Computed values

Task: estimate the PBEsol result for B2 ruthenium aluminide.
Answer: a 2.976 angstrom, mass density 8.068 g/cm^3, mean nearest-neighbor separation 2.577 angstrom and Ru–neighbour distance averaged over the 8 closest atoms 2.577 angstrom
Measurements on it find a = 2.992 Å (quoted from Fleischer et al.) and a density of 7.95 g/cm³ (B2).

Q: What does r2SCAN give for hexagonal scandium aluminate (P6_3/mmc, no. 194)?
A: The calculated minimum direct energy gap is 5.13 eV.